Calculated properties

| Crystal | Symmetry | Method | Result | measured |
|---|---|---|---|---|
| monoclinic MnAlB | C2/m | r²SCAN | distance to the convex hull 143 meV atom⁻¹; cohesive energy (E_coh) 4.53 eV per atom; density of states at the Fermi level 0.05 per eV per atom; band value of the electronic specific heat coefficient 0.33 mJ/(mol K²); ρ_calc 4.93 g/cm3 | - |
| AuSiTe | C2/m | r2SCAN+rVV10 | distance to the convex hull 64 meV atom⁻¹; cohesive energy (E_coh) 3.70 eV per atom; density of states at the Fermi level 0.29 per eV per atom; band value of the electronic specific heat coefficient 2.07 mJ/(mol K²); ρ_calc 8.10 g/cm3; ΔHf (incl. SOC) 0.009 eV per atom | - |
| AlB2-type TbB2 | - | r²SCAN | distance to the convex hull 17 meV atom⁻¹; density of states at the Fermi level 0.30 per eV per atom; band value of the electronic specific heat coefficient 2.13 mJ/(mol K²); ρ_calc 8.13 g/cm3 | density = 8.34 g/cm³ (hexagonal, theoretical density from lattice) |
| tetragonal VNiRh2 | P4/mmm | r²SCAN | distance to the convex hull 6 meV atom⁻¹; cohesive energy (E_coh) 5.40 eV per atom; density of states at the Fermi level 0.48 per eV per atom; band value of the electronic specific heat coefficient 4.56 mJ/(mol K²); ρ_calc 10.31 g/cm3 | - |
| 6H-CaAlSi | P63/mmc | r²SCAN | distance to the convex hull 0.0 meV atom⁻¹; cohesive energy (E_coh) 3.89 eV per atom; density of states at the Fermi level 0.32 per eV per atom; band value of the electronic specific heat coefficient 2.28 mJ/(mol K²); ρ_calc 2.36 g/cm3 | - |
| rhombohedral Ba3Pt7Cu2 | R-3m | r²SCAN | distance to the convex hull 9 meV atom⁻¹; cohesive energy (E_coh) 5.18 eV per atom; density of states at the Fermi level 0.38 per eV per atom; band value of the electronic specific heat coefficient 10.8 mJ/(mol K²); ρ_calc 13.39 g/cm3; ΔHf (incl. SOC) -0.667 eV per atom | - |
| tetragonal Rh4Ga3Si | I4/mmm | r²SCAN | distance to the convex hull 63 meV atom⁻¹; cohesive energy (E_coh) 5.06 eV per atom; density of states at the Fermi level 0.30 per eV per atom; band value of the electronic specific heat coefficient 5.76 mJ/(mol K²); ρ_calc 10.06 g/cm3 | - |
| AuSi | Cmcm | r²SCAN | distance to the convex hull 1 meV atom⁻¹; cohesive energy (E_coh) 4.06 eV per atom; density of states at the Fermi level 0.04 per eV per atom; band value of the electronic specific heat coefficient 0.18 mJ/(mol K²); ρ_calc 8.49 g/cm3; ΔHf (incl. SOC) -0.031 eV per atom | - |
| BaAl3Ge3 | Pm-3n | r²SCAN | distance to the convex hull 74 meV atom⁻¹; cohesive energy (E_coh) 3.77 eV per atom; density of states at the Fermi level 0.14 per eV per atom; band value of the electronic specific heat coefficient 2.24 mJ/(mol K²); ρ_calc 4.12 g/cm3 | - |
| tetragonal Sr2Pd4In3Sn | P-4m2 | r²SCAN | distance to the convex hull 27 meV atom⁻¹; cohesive energy (E_coh) 3.74 eV per atom; density of states at the Fermi level 0.44 per eV per atom; band value of the electronic specific heat coefficient 10.5 mJ/(mol K²); ρ_calc 7.53 g/cm3; ΔHf (incl. SOC) -0.693 eV per atom | - |
| monoclinic CoRh6Pt2 | C2/m | r²SCAN | distance to the convex hull 40 meV atom⁻¹; cohesive energy (E_coh) 5.43 eV per atom; density of states at the Fermi level 1.20 per eV per atom; band value of the electronic specific heat coefficient 25.56 mJ/(mol K²); ρ_calc 14.2 g/cm3; ΔHf (incl. SOC) -0.011 eV per atom | - |
| CaNi3As2 | C2/m | r²SCAN | distance to the convex hull 41 meV atom⁻¹; cohesive energy (E_coh) 4.22 eV per atom; density of states at the Fermi level 0.63 per eV per atom; band value of the electronic specific heat coefficient 8.94 mJ/(mol K²); ρ_calc 6.58 g/cm3 | - |
| monoclinic ZrTi2Ni2Pd2As4 | Pm | r²SCAN | distance to the convex hull 50 meV atom⁻¹; cohesive energy (E_coh) 4.77 eV per atom; density of states at the Fermi level 0.13 per eV per atom; band value of the electronic specific heat coefficient 3.5 mJ/(mol K²); ρ_calc 7.62 g/cm3 | - |
| monoclinic Na3Ce2HfS6 | C2/m | r²SCAN | distance to the convex hull 50 meV atom⁻¹; cohesive energy (E_coh) 4.86 eV per atom; density of states at the Fermi level 0.45 per eV per atom; band value of the electronic specific heat coefficient 12.7 mJ/(mol K²); ρ_calc 4.33 g/cm3; ΔHf (incl. SOC) -1.914 eV per atom | - |
| hexagonal La2Ru12Si7 | P-6 | r²SCAN | distance to the convex hull 63 meV atom⁻¹; cohesive energy (E_coh) 6.10 eV per atom; density of states at the Fermi level 0.86 per eV per atom; band value of the electronic specific heat coefficient 42.8 mJ/(mol K²); ρ_calc 8.80 g/cm3 | - |
| CrTi3Te8 | R-3m | r2SCAN+rVV10 | distance to the convex hull 13 meV atom⁻¹; cohesive energy (E_coh) 3.92 eV per atom; density of states at the Fermi level 0.29 per eV per atom; band value of the electronic specific heat coefficient 8.2 mJ/(mol K²); ρ_calc 6.03 g/cm3; ΔHf (incl. SOC) -0.704 eV per atom | - |
| Ge2Sb2Se5 | P-3m1 | r2SCAN+rVV10 | distance to the convex hull 65 meV atom⁻¹; cohesive energy (E_coh) 3.23 eV per atom; density of states at the Fermi level 0.09 per eV per atom; band value of the electronic specific heat coefficient 1.89 mJ/(mol K²); ρ_calc 5.69 g/cm3; ΔHf (incl. SOC) -0.199 eV per atom | - |
| tetragonal SrSc2In9 | P4/mmm | r²SCAN | distance to the convex hull 43 meV atom⁻¹; cohesive energy (E_coh) 3.00 eV per atom; density of states at the Fermi level 0.50 per eV per atom; band value of the electronic specific heat coefficient 14.0 mJ/(mol K²); ρ_calc 6.88 g/cm3 | - |
| hexagonal CoIr2 | P-62m | r²SCAN | distance to the convex hull 86 meV atom⁻¹; cohesive energy (E_coh) 6.24 eV per atom; density of states at the Fermi level 0.98 per eV per atom; band value of the electronic specific heat coefficient 6.96 mJ/(mol K²); ρ_calc 18.64 g/cm3; ΔHf (incl. SOC) 0.076 eV per atom | - |
| Cr3SiB4 | Pmmm | r²SCAN | distance to the convex hull 36 meV atom⁻¹; cohesive energy (E_coh) 5.30 eV per atom; density of states at the Fermi level 0.31 per eV per atom; band value of the electronic specific heat coefficient 5.84 mJ/(mol K²); ρ_calc 5.65 g/cm3 | - |
| Sc5Ga | Cm | r²SCAN | distance to the convex hull 86 meV atom⁻¹; cohesive energy (E_coh) 4.02 eV per atom; density of states at the Fermi level 0.58 per eV per atom; band value of the electronic specific heat coefficient 8.22 mJ/(mol K²); ρ_calc 3.56 g/cm3 | - |
| cubic NbSb | P213 | r²SCAN | distance to the convex hull 120 meV atom⁻¹; cohesive energy (E_coh) 4.72 eV per atom; density of states at the Fermi level 0.77 per eV per atom; band value of the electronic specific heat coefficient 3.62 mJ/(mol K²); ρ_calc 8.87 g/cm3; ΔHf (incl. SOC) -0.234 eV per atom | - |
| LaNiSi | P-6m2 | r²SCAN | distance to the convex hull 35 meV atom⁻¹; cohesive energy (E_coh) 5.14 eV per atom; density of states at the Fermi level 0.73 per eV per atom; band value of the electronic specific heat coefficient 5.16 mJ/(mol K²); ρ_calc 6.07 g/cm3 | LaNiSi (I41md): Sommerfeld coefficient = 8.88 mJ/(mol K²) (from the normal-state heat capacity, on a polycrystal) |
| hexagonal TmZnAl | P63/mmc | r²SCAN | distance to the convex hull 16 meV atom⁻¹; density of states at the Fermi level 0.60 per eV per atom; band value of the electronic specific heat coefficient 4.20 mJ/(mol K²); ρ_calc 7.34 g/cm3 | - |
| Zr4Ir3 | R-3m | r²SCAN | distance to the convex hull 66 meV atom⁻¹; cohesive energy (E_coh) 7.13 eV per atom; density of states at the Fermi level 0.54 per eV per atom; band value of the electronic specific heat coefficient 8.96 mJ/(mol K²); ρ_calc 11.4 g/cm3; ΔHf (incl. SOC) -0.820 eV per atom | - |
| orthorhombic TaMn2B4 | Immm | r²SCAN | distance to the convex hull 0.0 meV atom⁻¹; cohesive energy (E_coh) 6.20 eV per atom; density of states at the Fermi level 0.24 per eV per atom; band value of the electronic specific heat coefficient 3.99 mJ/(mol K²); ρ_calc 8.99 g/cm3; ΔHf (incl. SOC) -0.597 eV per atom | - |
| orthorhombic Ba5RhAu2 | Pbam | r²SCAN | distance to the convex hull 0.0 meV atom⁻¹; cohesive energy (E_coh) 3.32 eV per atom; density of states at the Fermi level 0.71 per eV per atom; band value of the electronic specific heat coefficient 13.44 mJ/(mol K²); ρ_calc 6.59 g/cm3; ΔHf (incl. SOC) -0.509 eV per atom | - |
| monoclinic Ca2Zn3Ga | Cm | r²SCAN | distance to the convex hull 0.0 meV atom⁻¹; cohesive energy (E_coh) 2.31 eV per atom; density of states at the Fermi level 0.38 per eV per atom; band value of the electronic specific heat coefficient 5.40 mJ/(mol K²); ρ_calc 4.62 g/cm3 | - |
| orthorhombic VW2Si6 | C222 | r²SCAN | distance to the convex hull 32 meV atom⁻¹; cohesive energy (E_coh) 5.73 eV per atom; density of states at the Fermi level 0.24 per eV per atom; band value of the electronic specific heat coefficient 5.13 mJ/(mol K²); ρ_calc 8.28 g/cm3; ΔHf (incl. SOC) -0.315 eV per atom | - |
| Rb2CoFeS4 | Fddd | r2SCAN+rVV10 | distance to the convex hull 22 meV atom⁻¹; cohesive energy (E_coh) 3.92 eV per atom; density of states at the Fermi level 0.50 per eV per atom; band value of the electronic specific heat coefficient 9.44 mJ/(mol K²); ρ_calc 3.37 g/cm3 | - |
| cubic ScZrNiPt | F-43m | r²SCAN | distance to the convex hull 107 meV atom⁻¹; cohesive energy (E_coh) 5.79 eV per atom; density of states at the Fermi level 0.77 per eV per atom; band value of the electronic specific heat coefficient 7.28 mJ/(mol K²); ρ_calc 9.41 g/cm3; ΔHf (incl. SOC) -0.776 eV per atom | - |
| rhombohedral Zr4CN3 | R-3m | r²SCAN | distance to the convex hull 14 meV atom⁻¹; cohesive energy (E_coh) 7.32 eV per atom; density of states at the Fermi level 0.29 per eV per atom; band value of the electronic specific heat coefficient 5.52 mJ/(mol K²); ρ_calc 7.05 g/cm3 | - |